DFT results

Cl3O7Pr3Si2 (P21, #4), calculated at 600 K by r²SCAN -> lattice thermal conductivity 0.95 W m-1 K-1, isotopically pure lattice thermal conductivity 0.96 W m-1 K-1, polycrystalline lattice thermal conductivity (100 nm grain size) 0.88 W m-1 K-1, phononic thermal diffusivity 0.41 mm²/s, CV per unit volume 2.35 MJ/(m³ K), heat-capacity-weighted anharmonic linewidth-to-frequency ratio in percent 5.9
GeSbP (Pm), at 600 K by r²SCAN+rVV10 -> lattice thermal conductivity κL in the a direction 3.3 W m-1 K-1, κL along b 8.4 W m-1 K-1, c-axis lattice thermal conductivity 2.7 W m-1 K-1
inverse spinel Ga2NiO4 (P4122, #91), calculated at 300 K by r²SCAN+U -> lattice thermal conductivity κL in the a direction 36 W m-1 K-1, κL along b 36 W m-1 K-1, c-axis lattice thermal conductivity 38 W m-1 K-1 [measured: Ga2NiO4 (alloy, Fd-3m): thermal conductivity 9 W/(m K) (film, 50 nm, 295 K, time-domain thermoreflectance)]
In2TiO5 (Cmcm), at 300 K by r²SCAN -> lattice thermal conductivity κL in the a direction 5.0 W m-1 K-1, κL along b 4.5 W m-1 K-1, c-axis lattice thermal conductivity 7.0 W m-1 K-1
GaGeSe3 (P-31m, #162), calculated at 300 K by r²SCAN+rVV10 -> lattice thermal conductivity 2.3 W m-1 K-1, isotopically pure lattice thermal conductivity 2.3 W m-1 K-1, polycrystalline lattice thermal conductivity (100 nm grain size) 1.7 W m-1 K-1, phononic thermal diffusivity 1.4 mm²/s, CV per unit volume 1.65 MJ/(m³ K), heat-capacity-weighted anharmonic linewidth-to-frequency ratio in percent 3.6
Ba2F2Te (I4/mmm, #139), calculated at 300 K by r²SCAN+rVV10 -> lattice thermal conductivity κL in the a direction 4.8 W m-1 K-1, κL along b 4.8 W m-1 K-1, c-axis lattice thermal conductivity 2.7 W m-1 K-1
half-Heusler ErNiSb, calculated at 300 K by r²SCAN -> lattice thermal conductivity 10 W m-1 K-1, isotopically pure lattice thermal conductivity 11 W m-1 K-1, polycrystalline lattice thermal conductivity (100 nm grain size) 6.8 W m-1 K-1, phononic thermal diffusivity 5.3 mm²/s, CV per unit volume 1.94 MJ/(m³ K), heat-capacity-weighted anharmonic linewidth-to-frequency ratio in percent 0.93 [measured: thermal conductivity 4 W/(m K) (polycrystal, 295 K, less the electrons' part, laser flash with Dulong-Petit heat capacity)]
MgZnO2 (P3m1), at 300 K by r²SCAN -> lattice thermal conductivity κL in the a direction 10 W m-1 K-1, κL along b 10 W m-1 K-1, c-axis lattice thermal conductivity 8.1 W m-1 K-1
AsBeGeP (Cc, #9), calculated at 300 K by r²SCAN -> lattice thermal conductivity κL in the a direction 47 W m-1 K-1, κL along b 47 W m-1 K-1, c-axis lattice thermal conductivity 50 W m-1 K-1
Rb2Te5 (C2/m, #12), calculated at 300 K by r²SCAN+rVV10 -> lattice thermal conductivity 0.75 W m-1 K-1, isotopically pure lattice thermal conductivity 0.75 W m-1 K-1, polycrystalline lattice thermal conductivity (100 nm grain size) 0.65 W m-1 K-1, phononic thermal diffusivity 0.71 mm²/s, CV per unit volume 1.05 MJ/(m³ K), heat-capacity-weighted anharmonic linewidth-to-frequency ratio in percent 4.1
Ga2Te5 (I4/m, #87), calculated at 600 K by r²SCAN+rVV10 -> lattice thermal conductivity 1.5 W m-1 K-1, isotopically pure lattice thermal conductivity 1.5 W m-1 K-1, polycrystalline lattice thermal conductivity (100 nm grain size) 1.1 W m-1 K-1, phononic thermal diffusivity 1.2 mm²/s, CV per unit volume 1.31 MJ/(m³ K), heat-capacity-weighted anharmonic linewidth-to-frequency ratio in percent 3.0
KTb2CuS4 (Cmcm), at 600 K by r²SCAN -> lattice thermal conductivity 1.5 W m-1 K-1, isotopically pure lattice thermal conductivity 1.5 W m-1 K-1, polycrystalline lattice thermal conductivity (100 nm grain size) 1.2 W m-1 K-1, phononic thermal diffusivity 0.82 mm²/s, CV per unit volume 1.78 MJ/(m³ K), heat-capacity-weighted anharmonic linewidth-to-frequency ratio in percent 5.0